Crystal & Symmetry & System & Functional & Remark & Result & measured \\
\hline
In2Ga3P4Sb & R3m & +0.8% biaxial strain in the (0001) plane & r2SCAN & - & lowest optical phonon at the zone centre (negative if imaginary) 39.86 cm⁻¹ & - \\
InSc$_{5}$N$_{6}$ & Pmmm & - & PBEsol & - & hole mass (harmonic mean over directions) 0.405 m_e; shear modulus (Hill average) 146.0 GPa; Young's modulus (Hill average) 354.6 GPa; Poisson's ratio (Hill average) 0.215; longitudinal speed of sound in a polycrystal 8.852 km/s & - \\
NiPt$_{2}$Zr & I4/mmm & - & LDA & - & formation energy -0.9 eV per atom & - \\
Cr3Ir13 & Amm2 & - & HSE06 & - & formation energy -0.1 eV per atom & - \\
ZrN(100) with a TiSi$_{2}$(010) [Cmcm] overlayer & - & - & r²SCAN+rVV10 & - & shortest distance across 2.83 Å & - \\
La$_{4}$PAsSb$_{2}$ & P2/m & +1% [001] uniaxial strain, lateral dimensions fixed & PBEsol & - & density of states within about 0.2 eV of the Fermi level 0.150 states/eV per atom; energy relative to the unstrained cell 1.069 meV/atom; uniaxial stress, positive in tension 1.096 GPa & - \\
ScSrAsH$_{2}$ & Cmcm & - & HSE06 & - & calculated least direct gap 0.31 eV; calculated band gap with spin-orbit coupling 0.29 eV; calculated least direct gap with spin-orbit coupling 0.29 eV & - \\
Ca2AuGa12 & P4/mmm & - & r2SCAN & - & interband ε2 (3 eV) 23; interband ε2 (5 eV) 5.6 & - \\
monoclinic gallium(II) telluride & - & geometry optimized at the r²SCAN+rVV10 level & DD-RSH-CAM with spin-orbit coupling & - & calculated band gap 1.8 eV & band gap = 1.66 eV (monoclinic layered, photoluminescence) \\
Y4SeS3 & P63/mmc & - & r2SCAN & metallic, and in good metals electrons carry most of the heat & bulk over shear modulus 1.95; longitudinal sound speed 5.61 km/s; transverse sound speed 3.10 km/s; mean sound speed 3.45 km/s; Debye temperature 367 K; minimum lattice thermal conductivity 0.84 W/(m K) & - \\
TmZn3 & Pnma & - & r2SCAN & metallic, and in good metals electrons carry most of the heat & bulk over shear modulus 1.76; longitudinal sound speed 4.17 km/s; transverse sound speed 2.37 km/s; mean sound speed 2.64 km/s; Debye temperature 303 K; minimum lattice thermal conductivity 0.74 W/(m K) & - \\
calcium monofluoride (CaF) & P4/nmm & - & r²SCAN+rVV10 & - & electrons per atom (filled shells, F 2p) 5.8; band centre from the Fermi level (filled shells, F 2p) -8.21 eV & - \\